| compound | symmetry | case | functional | remark | result | experiment |
|---|---|---|---|---|---|---|
| VHfCN | R3m | - | GGA-PBEsol | - | density of states N(E) averaged over approximately EF ± 0.2 eV 0.439 states/eV per atom; average electron speed at the Fermi level 4.097 10⁵ m/s | - |
| Ni5O6 | C2/m | at 600 kelvin | r2SCAN+U | - | grain-interior phonon thermal conductivity parallel to a at 100 nm grain size 4.3 W m-1 K-1; intragranular κ_lat along the b axis (grain size 100 nm) 4.5 W m-1 K-1; c-axis lattice thermal conductivity of a single 100 nm grain 3.9 W m-1 K-1 | - |
| cesium metaphosphate | P2_1/c | - | r²SCAN | - | formation energy -2.45 eV per atom | formation enthalpy = -1241 kJ/mol (298.15 K, National Bureau of Standards evaluation) |
| Na2Li(NH2)3 | P4_2/m | V(Na) defect, 2a position, fractional coordinates 0, 0, 0, equilibrated with the crystal's decomposition phases | r2SCAN with HSE06 band edges | further charges may be stable | defect formation energy E^f for a mid-gap Fermi level 1.32 eV | - |
| Sc2Co3Pt | P63/mmc | - | r²SCAN | - | theoretical band gap including spin-orbit coupling 0.00 eV | - |
| Pt2AgSi4 | R-3m | - | r²SCAN | - | imaginary part of the interband dielectric function at 0.5 eV 33; imaginary part of the interband dielectric function at 0.75 eV 27; imaginary part of the interband dielectric function at 1 eV 20; imaginary part of the interband dielectric function at 1.25 eV 22; imaginary part of the interband dielectric function at 1.5 eV 20; imaginary part of the interband dielectric function at 2 eV 13 | - |
| Y5V2O12(10-1) slab | P-1 | - | r2SCAN+U | - | surface formation energy 0.98 J m-2 | - |
| Fe11Si | Cmmm | - | r²SCAN | - | logarithmic derivative of the magnetic moment with respect to volume 0.69; bulk modulus 174 GPa | - |
| LuTi2Ga4 | I4/mmm | under uniaxial strain of +2.4% in the [001] direction | PBEsol+DMFT | - | largest long-lived d-shell local moment in the paramagnetic state 0.358 μB; highest instantaneous on-site magnetic moment of the d electrons 1.668 μB; quasiparticle mass renormalization 1.258 | - |
| Mg(O2)F2 | C2/m | - | r2SCAN+rVV10 shifted to the HSE06 gap | - | n∞ 1.39; high-frequency dielectric constant 1.93; n at 589 nm 1.40; optical anisotropy Δn in the long-wavelength limit 0.144; Δn at 589 nm 0.148; Vd 51 | - |
| Ba2SrGe2O7 | I4/mmm | - | r²SCAN | - | bulk elastic modulus 125 GPa | - |
| Ag2CdSiTe2Se2 | Fmm2 | - | HSE06 with spin–orbit coupling | - | ni(600 K) 2.8e+15 per cm³; ni(900 K) 1.2e+17 per cm³ | - |